Compound & Space group & Case & Functional & Remark & Result & experimental value \\
\hline
C14 TiMn2 & - & - & isotropic Eliashberg theory in PBEsol & - & Tc (isotropic Migdal–Eliashberg) 12.6 K & - \\
rutile-type manganese(II) fluoride & - & - & OFR2 & in its own antiferromagnetic order & net magnetic moment μ 0.0 μB/atom & - \\
ZrO2 & Pca21 & Er on Zr's site, in the growth that favours it most & r2SCAN with HSE06 band edges & - & defect formation energy at the valence band maximum (q = +1) 1.10 eV; defect formation energy at the valence band maximum (q = 0) 1.83 eV; defect formation energy at the valence band maximum (q = -1) 2.57 eV & - \\
SrCrAmO4 & I4mm & - & r2SCAN+U & - & splitting between the top valence band and the next same-spin band 0.07 eV & - \\
indium(I) sulfide (In2S) & R-3m & - & SOGGA & - & cell volume per atom 24 Å^3/atom & - \\
RuIrO5 & C2/m & - & r2SCAN+rVV10 & - & maximum magnetic moment on an individual atom 0.90 μB; magnetization 0.00 T; absolute value of the spin polarization at EF 0.00 % & - \\
Cs3Na2NpCl9 & P-3m1 & - & r2SCAN+rVV10 & - & formation energy relative to the convex hull 34 meV per atom; E_coh per atom 3.71 eV/atom; calculated density 3.59 g/cc; formation energy per atom including spin-orbit coupling -2.288 eV/atom & - \\
C13H22SSi2 & P-1 & - & r2SCAN+rVV10 & - & C44 7.3 GPa; C55 4.2 GPa; C66 2.9 GPa; C14 -0.1 GPa; C15 0.9 GPa; C16 -0.7 GPa & - \\
P-3m1 ZrSe2(0001) on P-3m1 SnSe2(0001) & - & - & r2SCAN+rVV10 & - & separation work 0.306 J/m2; shortest nearest-neighbor distance across the interface 3.76 Å; dipole potential step across the interface -0.0374 eV & - \\
MoFe2Ge3 & Pmc2_1 & - & r2SCAN+SOC & - & orbital moment of Mo for a-axis magnetisation -0.003 μB; orbital magnetic moment of molybdenum with spins along the b axis -0.004 μB & - \\
FeCo2Ni & P4mm & - & PBEsol+SOC & - & electronic density of states near the Fermi level (within about 0.2 eV) 0.849 states/eV per atom; largest local spin magnetic moment μ_spin 2.477 μB; maximum absolute local orbital moment 0.074 μB & - \\
Ba2Pd6As3 & P-62m & - & r2SCAN & - & mean atoms-in-molecules (AIM) basin volume for Ba 24.0 Å³; mean atoms-in-molecules (AIM) basin volume for Pd 19.8 Å³; mean atoms-in-molecules (AIM) basin volume for As 20.4 Å³ & - \\
CoSi3P3 & P2_1 & (1 0 0) surface plane, Si-terminated, with 2 P, Si and Si beneath, from the bulk band edges & HSE06 & - & CBM depth below vacuum 3.9 eV & - \\
Ba3Mg2Cu2Sb4 & P-3m1 & - & r2SCAN+rVV10 & - & Δa/a0 in percent at a ΔV/V0 of 1% 0.30; % change in c per 1% change in cell volume 0.40 & - \\
TbMo2SbO9 & C2/c & - & r2SCAN & - & cell volume per atom 16 Å^3/atom & - \\
NbV2 & Fd-3m & spin-orbit: if heavy & r2SCAN with the coupling to phonons & - & Sommerfeld constant from r2SCAN with any spin-orbit coupling correction included 35.64 mJ/(mol K²) & - \\
ScZr3Al2 & Pnma & - & r2SCAN & - & Sc 3d PDOS at EF (states/eV/Sc atom) 1.00; Zr 4d PDOS at EF (states/eV/Zr atom) 0.76; Al 3p PDOS at EF (states/eV/Al atom) 0.30 & - \\
LaMgAuSn & F-43m & - & r2SCAN & - & ε1 at 633 nm -6.7; ε″(633 nm) 22 & - \\
MgPb4S5 & Immm & - & PBEsol & - & formation energy from the elements -0.7 eV/atom & - \\
Sr3CaNp2N6 & C2/m & - & r2SCAN & - & formation energy from the elements -1.3 eV/atom & - \\
a-ZrO2 covered by crystalline Nb3Ta & - & - & r2SCAN & a learned potential made the glass & workfunction of the detached gate metal 3.760 eV; unrelaxed work of adhesion 3.327 J/m2 & - \\
Ca4P6O19 & P-1 & vacancy on the oxygen sublattice, site 2i at 0.18 0.97 0.44 & r2SCAN with HSE06 band edges & further charges may be stable & transition level ε(2+/+) measured from the VBM 2.11 eV; transition level ε(2+/+) measured down from the CBM 5.33 eV; transition level ε(+/0) measured from the VBM 2.67 eV; donor ionization energy (+/0) 4.77 eV & - \\
LuPd2Ge2 & I4/mmm & - & r2SCAN & - & phonon-induced electrical resistivity parallel to the basal plane at room temperature 36.19 micro-ohm cm; phonon-limited electrical resistivity ρc at room temperature 14.15 micro-ohm cm; dimensionless electron–phonon coupling λel-ph 0.618; electron mean free path λ (300 K) 5.165 nm & - \\
La3Ir4P4 & Immm & - & r2SCAN & - & ε1 at 633 nm 11; ε″(633 nm) 15 & - \\
lanthanum oxytelluride (La2O2Te) & I4/mmm & - & Boltzmann equation in r2SCAN & - & proportion of κL due to wave-like phonon tunnelling at room temperature (Boltzmann equation, r2SCAN) 1.47 %; κL anisotropy (max/min) at room temperature from the r²SCAN phonon BTE 2.42; lattice thermal conductivity along the least conductive direction at room temperature (r2SCAN) 3.96 W m-1 K-1; average phonon linewidth-to-frequency ratio at room temperature from the Boltzmann transport equation with r2SCAN 1.63 %; direction-averaged lattice contribution to the thermal conductivity at room temperature from Boltzmann transport theory at the r2SCAN level 7.72 W m-1 K-1 & - \\
10H-zinc sulphide & P6_3mc & -0.8% biaxial strain in the (0001) plane & PBEsol & without LO-TO splitting & maximum zone-center phonon frequency (no LO-TO splitting) 343 cm⁻¹ & unstrained ZnS (F-43m): highest zone-centre phonon = 277 cm⁻¹ (Raman scattering at room temperature) \\
Sc2WO6 & P321 & - & r2SCAN & - & hole effective mass in the ab plane 8.7 m_e; hole effective mass along the c axis 3.5 m_e & - \\
CuAlTe2(001)/ZnIn2Te4(001) junction, lattice match 3 & - & - & r2SCAN+rVV10 with HSE06 band edges & - & valence band offset Ev(CuAlTe2) − Ev(ZnIn2Te4) -0.252 eV; conduction band offset Ec(CuAlTe2) − Ec(ZnIn2Te4) 0.413 eV & - \\
Sr2SnS4(010)/ferroelectric orthorhombic HfO2(110) interface & - & - & r2SCAN+rVV10 & - & separation work 1.14 J/m2; shortest nearest-neighbor distance across the interface 2.26 Å; dipole potential step across the interface -0.62 eV & - \\
Li2W4O8I3Br7 & P-1 & - & r2SCAN+rVV10 & - & calculated energy band gap 0.3 eV & - \\
V3TeBr4Cl3 & P1 & - & r2SCAN+U+rVV10 & - & minimum V–Cl interatomic distance 2.37 Å; minimum V–Br interatomic distance 2.50 Å; minimum V–Te interatomic distance 2.65 Å & - \\
2H-tungsten diselenide & - & phosphorus-vacancy pair (P_{Se}–V_{W}) & HSE06 & P_Se–v_W(0) can rearrange into a lower defect; P_Se–v_W can rearrange into a lower defect & acceptor ionization energy (0/−) 0.38 eV; transition level ε(0/−) measured down from the CBM 1.07 eV & - \\